Calculated properties

With r²SCAN, we obtain for AgHg2PO4 [Pbam, no. 55] a rms displacement along one axis at 298 K (Ag) of 0.132 Å, a rms displacement along one axis at 298 K (Hg) of 0.125 Å, a rms displacement along one axis at 298 K (P) of 0.086 Å and a rms displacement along one axis at 298 K (O) of 0.115 Å.

Calculations on (C2H6OS)(CH2Cl2) [P-1, no. 2] with r²SCAN+rVV10 yield a volume of 11 Å³ per atom. Measurements on it find a volume of 12.30 Å³/atom (167 K, diffraction).

With r²SCAN, we obtain for Y3Cu3Sb4 [I-43d, no. 220] an electron density of states mass of 0.43 m_e, an effective density of conduction states at 300 K of 7.1e+18 per cm³, a distance to the next conduction band of 0.00 eV, a hole mass of 0.88 m_e, a hole density of states mass of 3.9 m_e and an effective density of valence states at 300 K of 1.9e+20 per cm³.

Calculations on conduction-band electrons in BiMgO3 [Pnma, no. 62] with r²SCAN + spin-orbit coupling (remark: The undoped crystal's own electrons and holes change the coefficient by 10 μV/K or more up to 10²¹ per cm³ at 300 K, up to 10²¹ at 600 K and up to 10²¹ at 900 K, and the second set's often at heavier doping and lower temperature too. Those values, of which some even have their sign reversed, hang on the overlap, and on giving electrons and holes the same relaxation time. r2SCAN can close a real gap. HSE06 gives these bands no gap) yield a Seebeck coefficient at 300 K (doping 1e+18 per cm³) of 1 μV/K, a Seebeck coefficient at 300 K (doping 1e+19 per cm³) of 0 μV/K, a Seebeck coefficient at 300 K (doping 1e+20 per cm³) of -6 μV/K and a Seebeck coefficient at 300 K (doping 1e+21 per cm³) of -41 μV/K.

Calculations on Ba3Cu [P4/mmm] with r²SCAN yield a width of hyperbolic range of 0.00 eV and a mean interband ε2 from 800 to 2500 nm of 22.

With HSE, we obtain for a slab model of the (0001) surface of Rh2Ni3 (film thickness ~10 Å, {111}-oriented with respect to the parent cubic axes, Cu in place of the outermost Ni) a density of states within about 0.2 eV of the Fermi level of 0.377 states/eV per atom, a spin polarisation near the Fermi level of -10.81 % and a largest spin moment on one atom of 1.235 μB.

Calculations on Zn2NiF6 [C2/m, no. 12] with HSE yield a theoretical least direct gap of 5.95 eV.

With HSE, we obtain for Sc3Al3C2O5 [P63/mmc] a theoretical least direct gap of 2.23 eV and a theoretical band gap with spin-orbit coupling of 1.19 eV.

With r²SCAN, we obtain for the (10-10) surface of CaAuSb [P63mc, no. 186] (half a layer of Ca termination above AuSb) a tensile surface stress averaged over directions of -0.6 N/m.

Calculations on MnCrGeO6 [P42nm, no. 102] with r²SCAN+U yield a rms displacement along one axis at 298 K (Mn) of 0.049 Å, a rms displacement along one axis at 298 K (Cr) of 0.051 Å, a rms displacement along one axis at 298 K (Ge) of 0.052 Å and a rms displacement along one axis at 298 K (O) of 0.064 Å.

With r²SCAN, we obtain for Zr6GaSn [Pm-3, no. 200] an elastic constant (C11) of 204 GPa, an elastic constant (C12) of 56.2 GPa and an elastic constant (C44) of 44.5 GPa.

Calculations on Ag2MgSnTe4 [I-4] with r²SCAN and r²SCAN+rVV10 yield a highest polar longitudinal frequency of 261 cm-1.

With HSE, we obtain for MgTe [R-3m] a theoretical least direct gap of 2.96 eV, a theoretical band gap with spin-orbit coupling of 2.67 eV and a theoretical least direct gap with spin-orbit coupling of 2.80 eV. When MgTe (F-43m) is measured, the band gap is 3.6 eV. When MgTe (phase not stated) is measured, the band gap is 3.5 eV (approximate value).

With r²SCAN+U, we obtain for Mg2FeTa2O8 [C2/c, no. 15] an electron mass (at 31° from c) of 1.8 m_e, an electron mass (at 16° from [10−1]) of 2.8 m_e and an electron mass (along b) of 5.8 m_e.

With r²SCAN, we obtain for BaAl4Se7 [Pc, no. 7] an electronic permittivity by r2SCAN of 5.15.

With r²SCAN+rVV10, we obtain for K6H2ICl3 [C2/m, no. 12] an electron density of states mass of 0.90 m_e, an effective density of conduction states at 300 K of 2.1e+19 per cm³, a distance to the next conduction band of 0.49 eV, a hole mass of 10 m_e, a hole density of states mass of 16 m_e and an effective density of valence states at 300 K of 1.6e+21 per cm³.

With HSE, we obtain for the point defect V(Ga) in RuGa2 [Fddd, no. 70] a transition level above valence band (0/-1) of 0.00 eV, a transition level below conduction band (0/-1) of 0.58 eV, a transition level above valence band (-1/-2) of 0.00 eV, a transition level below conduction band (-1/-2) of 0.58 eV, a transition level above valence band (-2/-3) of 0.00 eV and a transition level below conduction band (-2/-3) of 0.58 eV.

With r²SCAN, we obtain for CuCo3S8 [R-3, no. 148] a shear modulus of 53.0 GPa, a Young's modulus of 137 GPa, a Poisson ratio of 0.29, a density of 4.74 g/cm³, a hydrostatic bulk modulus of 109 GPa and a universal anisotropy index of 0.60.

With r²SCAN, we obtain for Mg4Ag2ZnGa2 [P-1, no. 2] a field gradient Vzz (Ag) of -4.73 ×10²¹ V/m², a field gradient's asymmetry (Ag) of 0.95, a field gradient Vzz (Zn) of -6.06 ×10²¹ V/m², a field gradient's asymmetry (Zn) of 0.80, a quadrupole coupling size (Zn) of 17.9 MHz and a highest NQR line (Zn) of 4.89 MHz.

With optPBE-vdW, we obtain for AuCu5Al2 [I4/mmm, no. 139] a formation energy of -0.2 eV per atom.

Calculations on Ba3Rh8B6 [Fmmm, no. 69] with r²SCAN yield a plasma frequency of 2.85 eV, a rms Fermi velocity of 4.16 ×10⁵ m/s, a resistivity times mean free path of 26.7 ×10⁻¹⁶ Ω m², a lowest plasma frequency of 2.58 eV, a highest plasma frequency of 3.11 eV and a resistivity times mean free path along best axis of 23.8 ×10⁻¹⁶ Ω m².

Calculations on Sr3TiO5 [I4/mcm, no. 140] with r²SCAN + spin-orbit coupling yield a r2SCAN gap with the coupling of 3.47 eV.

Calculations on α-titanium (+1.5% shear deformation between [11-20] and [1-100]) with MEAM (force field) yield an energy relative to the unstrained cell of 0.554 meV/atom and a shear stress of 0.672 GPa.

With r²SCAN+rVV10, we obtain for NaYZnCl6 [P-31c, no. 163] an energy above hull of 22 meV/atom, a cohesive energy of 3.81 eV/atom and a density of 2.92 g/cm³.